Q: What does HSE06, Reuss's bound, as under hydrostatic pressure give for zircon-type TmPO4?
A: The K0 is 151 GPa.
Experiment gives it a bulk modulus of 144 GPa (zircon, 300 K, high-pressure XRD).

Q: What does r²SCAN give for Ba2CuGeSi2 (No. 69)?
A: The K0 is 56 GPa.

Task: estimate the r²SCAN result for Ge2OF5 (No. 12).
Answer: K0 82 GPa

Q: What does r²SCAN give for La2MgAg4In3 (P-4m2)?
A: The K0 is 66 GPa.

Task: estimate the r²SCAN result for Ni4B3 (C2/c).
Answer: K0 235 GPa

Task: estimate the r²SCAN result for Co2GaGe (No. 225).
Answer: K0 180 GPa

Task: estimate the r2SCAN+rVV10 result for LiAl2Te3I (No. 28).
Answer: K0 26 GPa

Task: estimate the r2SCAN+rVV10 result for CaLaAgSe3 (No. 63).
Answer: K0 48 GPa

Task: estimate the PET-OMat-S (machine-learned potential) result for CaAgAl4Ge2 (No. 166).
Answer: K0 61 GPa

Q: What does r²SCAN give for ScAu6Zn6 (No. 71)?
A: The K0 is 112 GPa.

Task: estimate the PBEsol result for FrCsMnF5 (No. 47).
Answer: K0 23 GPa

Task: estimate the r²SCAN result for Y3Ni3Ga8 (Cm).
Answer: K0 96 GPa

Task: estimate the r²SCAN result for NaTbP2S6 (No. 2).
Answer: K0 29 GPa

Task: estimate the r²SCAN result for Th3P4-type La3Se4.
Answer: K0 68 GPa

Task: estimate the r²SCAN result for CaScHf2N4 (No. 166).
Answer: K0 210 GPa

Task: estimate the AFQMC, under hydrostatic pressure result for titanite-type CaSi2O5 (C2/c) (on the r2SCAN structure) (remark: in a supercell of 16 atoms, carried to the infinite crystal by the RPA).
Answer: K0 175 GPa
Measurements on it find a bulk modulus of 178.2 GPa (titanite A2/a, isothermal, A2/a phase stable above about 0.2 GPa, K' fixed at 4, high-pressure X-ray diffraction).

Task: estimate the r²SCAN result for Ir4ZnAl3 (No. 47).
Answer: K0 247 GPa

Q: What does r²SCAN give for CaGd2O4 (Fd-3m)?
A: The K0 is 114 GPa.

Q: What does PET-OMAD-S (machine-learned potential) give for NaCl-type GaTe?
A: The K0 is 56 GPa.
Experiment gives GaTe (C2/m) a bulk modulus of 30 GPa (lattice constants under pressure).

Task: estimate the r²SCAN result for BiInS2 (No. 11).
Answer: K0 47 GPa

Task: estimate the PET-MAD-S 1.6 (machine-learned potential) result for Ca2BiCl (No. 166).
Answer: K0 28 GPa

Task: estimate the HSE06 result for cubic Laves phase GdAl2.
Answer: K0 81 GPa
In experiments on GdAl2 (Fd-3m), the bulk modulus is 78 GPa.

Task: estimate the r²SCAN result for Sr2Pd6InGe (No. 12).
Answer: K0 71 GPa

Task: estimate the PET-OMAD-S (machine-learned potential) result for MgSrCu2 (P63/mmc).
Answer: K0 38 GPa

Task: estimate the HSE06 result for B2 NiHf (Pm-3m).
Answer: K0 160 GPa

Task: estimate the r2SCAN+rVV10 result for PdTeSe (P3m1).
Answer: K0 68 GPa

Q: What does r2SCAN+U+rVV10 give for CuTeCl5 (No. 85)?
A: The K0 is 18 GPa.

Task: estimate the r²SCAN result for RuSi2 (Cmce).
Answer: K0 201 GPa

Task: estimate the r²SCAN result for La2Pt3AuGa4 (P-4m2).
Answer: K0 121 GPa

Q: What does PBE+D3 give for epsilon-FeSi (No. 198)?
A: The K0 is 238 GPa.
Experimentally, it has a bulk modulus of 176 GPa (B20, single crystal, single-crystal X-ray diffraction).

Q: What does r²SCAN give for FeIr (R-3m)?
A: The K0 is 254 GPa.

Q: What does MACE-MPA-0 (machine-learned potential) give for PtNi2Ge4 (No. 166)?
A: The K0 is 123 GPa.